rhombohedral Zn3S2Te (R3m) by r2SCAN meta-GGA → formation energy per atom -0.78 eV/atom
tetragonal Cs3YF6 (I4/mmm) by r2SCAN0 → atomic volume 25.2 Å3/atom [experimental value: volume 23.21 Å³/atom (diffraction)]
orthorhombic MgZrN2 (Pnma) by r2SCAN meta-GGA → minimum optical phonon frequency ω_min at the Γ point (imaginary modes negative) 102.0 cm⁻¹, isotropic average of the lattice thermal conductivity tensor at 300 K 23.67 W/m-K, average lattice thermal conductivity of the isotopically pure crystal at 300 K 24.45 W/m-K
K3ScSb2S6 (C2/m) by r2SCAN+rVV10 → E_hull 36 meV atom⁻¹, cohesive energy 3.81 eV/atom, mass per unit volume 3.36 g/cm3, E_form (SOC) -1.223 eV/atom